Simulation summary

1. ordered NbFeSb0.25As0.75 (P-43m, no. 215): revTPSS average volume per atom 15.6 Å3/atom
2. Cs2CrI4Br (I4mm, no. 107): r2SCAN+U average volume per atom 46.7 Å3/atom
3. Ta6SnSb (Pm-3, no. 200): LDA average volume per atom 17.6 Å3/atom
4. calcium carbide-I, +1% axial strain in the [110] direction: PET-OMAD-S (machine-learned potential) average volume per atom 15.5 Å3/atom [measured: unstrained CaC2 (P-1): volume 16.32 Å³/atom (diffraction)]